DFT results

Crystal & Symmetry & System & Theory & Result & lab value \\
\hline
Hg4ZnTe5 & R3m & - & r2SCAN+rVV10 & convex hull distance ΔE$_{hull}$ 14 meV atom⁻¹; cohesive energy (E$_{coh}$) 1.94 eV/atom; N(E$_F$) 0.003 per eV per atom; unrenormalised electronic heat capacity coefficient 0.06 mJ/(mol K²); density 7.49 g/cm³; formation energy per atom including spin-orbit coupling -0.236 eV/atom & - \\
Ta2NbW2Al4 & C2/m & - & PBEsol+DMFT & electronic specific heat coefficient 9.189 mJ/(mol K²) & - \\
O$_2$Ru & Pbcn & double counting: following, bands: pbesol, kelvin: 600 & PBEsol+DMFT at 600 K, paramagnetic & gap in the paramagnetic DMFT spectral function 0.0 eV; m*/m$_{DFT}$ from DMFT 1.67; Sommerfeld coefficient γ per formula unit from DMFT 10.3 mJ/(mol K²); max. long-lived local moment m$_z$ (DMFT, PM phase) 0.64 μB; largest equal-time local moment along one axis in DMFT 1.70 μB & O2Ru (P42/mnm): band gap 0 eV (a metal, no gap), Sommerfeld coefficient 5.13 mJ/(mol K²) (from 1.1 to 10 K, from the heat capacity, on a single crystal) \\
InS$_3$Y & Pnma & element: In & r2SCAN, harmonic & ratio of the frequencies just above and just below the lowest phonon gap in r2SCAN (1 for a gapless spectrum) 1; vibrational zero-point energy at the r²SCAN level 34.6 meV atom⁻¹; r²SCAN-calculated S$_{vib}$ at 298 K 157.5 J/(mol K); ⟨F⟩_In (r²SCAN) 123 N/m; RMS displacement of In along one axis at 0 K (r2SCAN) 0.0396 Å; RMS displacement of In along one axis at 298 K (r2SCAN) 0.0936 Å & - \\
GeMnO$_5$Sr & C2/c & - & PET-OMat, harmonic, on a structure that the potential relaxed and DFT didn't & MLIP ratio of the top to the bottom of the first phonon gap (1 if gapless) 1; zero-point vibrational energy (ZPVE) from a machine-learning interatomic potential 66.2 meV atom⁻¹; vibrational entropy at 298 K by a learned potential 154.4 J/(mol K) & - \\
CaY2Zn3 & P4/mmm & - & r2SCAN & convex hull distance ΔE$_{hull}$ 12 meV atom⁻¹; cohesive energy (E$_{coh}$) 2.80 eV/atom; N(E$_F$) 0.70 per eV per atom; unrenormalised electronic heat capacity coefficient 9.84 mJ/(mol K²); density 4.94 g/cm³ & - \\
Cu$_4$NiPd$_4$ & I4/mmm & - & r2SCAN & convex hull distance ΔE$_{hull}$ 44 meV atom⁻¹; cohesive energy (E$_{coh}$) 4.14 eV/atom; N(E$_F$) 0.42 per eV per atom; unrenormalised electronic heat capacity coefficient 8.91 mJ/(mol K²); density 10.46 g/cm³ & - \\
AlCdPSe & R3m & - & r2SCAN & S_298.15 123.80 J/(mol K) & - \\
Y2Mo2O7 & Fd-3m & +2% biaxial strain in the (001) plane & PBEsol+DMFT & electronic specific heat coefficient 114.3 mJ/(mol K²) & - \\
B$_2$Ir$_5$Sc$_2$Si & P4/mbm & element: Si & r2SCAN, harmonic & ratio of the frequencies just above and just below the lowest phonon gap in r2SCAN (1 for a gapless spectrum) 1.2; vibrational zero-point energy at the r²SCAN level 44.9 meV atom⁻¹; r²SCAN-calculated S$_{vib}$ at 298 K 278 J/(mol K); average vibrational frequency of Si (r2SCAN) 270 cm⁻¹; ⟨F⟩_Si (r²SCAN) 126 N/m; RMS displacement of Si along one axis at 0 K (r2SCAN) 0.0484 Å & - \\
AlCInTi$_2$ & P4/mmm & - & PBEsol+DMFT & electronic specific heat coefficient 10.395 mJ/(mol K²) & - \\
Zr3TiZn8 & P3m1 & - & r2SCAN & convex hull distance ΔE$_{hull}$ 8 meV atom⁻¹; cohesive energy (E$_{coh}$) 3.14 eV/atom; N(E$_F$) 0.47 per eV per atom; unrenormalised electronic heat capacity coefficient 13.3 mJ/(mol K²); density 7.24 g/cm³ & - \\